Within r2SCAN+rVV10, BaAs2Te4 (Fdd2) is found to have an average Ba Bader charge of 1.42 e, an average As Bader charge of -0.02 e and an average Te Bader charge of -0.35 e.
Within HSE06 + spin-orbit coupling, In0.3125Ga0.6875As/Al0.8125Ga0.1875As0.8125Sb0.1875 on InP(001) is found to have a conduction-band edge of Al0.8125Ga0.1875As0.8125Sb0.1875 above that of In0.3125Ga0.6875As of 0.729 eV, a valence-band edge of In0.3125Ga0.6875As above that of Al0.8125Ga0.1875As0.8125Sb0.1875 of 0.215 eV, a calculated bandgap of In0.3125Ga0.6875As of 0.589 eV and a calculated bandgap of Al0.8125Ga0.1875As0.8125Sb0.1875 of 1.533 eV.
Measurements on Nb6C5 (C2/m) find a volume of 12.00 Å³/atom (diffraction). Within r²SCAN, monoclinic Nb6C5 (non-spin-polarized) is found to have a mean atomic volume of 12.2 Å³/atom.
Within r2SCAN + spin-orbit coupling, Cs2Y2SeS3 (P3m1) is found to have a spin splitting of the valence band of 0.00 meV and a conduction-band spin splitting Δc of 0.00 meV.
YCu9Sn2 (P4/mbm) was studied in r²SCAN, where its K0 equals 127 GPa.
Ce2Br3Cl2 (C2/m) was studied in r2SCAN+U, where its max. atomic-sphere spin moment ms equals 1.36 Bohr magnetons.
PdAg2O2 (Immm) (r2SCAN-optimized structure) was studied in DD-r2SCANH with spin-orbit coupling, where its calculated minimum direct band gap equals 1.99 eV.
AlGa3NP3 (Pmm2) was studied in HSE06, where its calculated widest gap in the density of states around EF equals 1.535 eV and its calculated HOMO-LUMO energy gap ΔEHL equals 1.535 eV.
AgCuF6 (R-3) was studied in r²SCAN, where its effective mass of electrons equals 2.60 m0.
Ti5Pb5O14 (P1) was studied in r2SCAN+U, where its elastic tensor component C24 equals 30.0 GPa, its elastic tensor component C25 equals 2.0 GPa, its elastic tensor component C26 equals -28.4 GPa, its elastic tensor component C34 equals 11.8 GPa, its elastic tensor component C35 equals 19.8 GPa and its elastic tensor component C36 equals -6.9 GPa.
Within r2SCAN + spin-orbit coupling, electrons in Ga2InAg3Se6 (I-4) (remark: The undoped crystal's own electrons and holes change the coefficient by 10 μV/K or more up to 10¹⁸ per cm³ at 900 K, and the second set's often at heavier doping and lower temperature too. Those values hang on the gap, and on giving electrons and holes the same relaxation time. r2SCAN usually makes a gap too narrow. HSE06 gives these bands a gap of 1.21 eV) is found to have a peak thermoelectric power factor per relaxation time at room temperature of 1.2 ×10¹⁰ W/(m K² s), a peak thermoelectric power factor per relaxation time at 600 K of 3.2 ×10¹⁰ W/(m K² s) and a peak thermoelectric power factor per relaxation time at 900 K of 5.8 ×10¹⁰ W/(m K² s).
The (001) surface of Ta3Co5B2 (P4/mbm) (ending in Ta3B2 over 5 Co and, on the other side, ending in 5 Co over Ta3B2) was studied in r²SCAN, where its average surface formation energy equals 3.48 J m-2 and its mean tensile surface stress averaged over in-plane directions equals 4.0 N/m.